| compound | space group | expt. | method | mean atomic volume at room temperature (r²SCAN, lattice vibrations included) [Å^3/atom] |
|---|---|---|---|---|
| thortveitite-type lutetium pyrosilicate | - | volume = 12.51 Å³/atom (293 K, diffraction) | r2SCAN, at 300 K with vibrations | 12.61 |
| Nb5Ge3 | I4/mcm | - | r2SCAN, at 300 K with vibrations | 16.79 |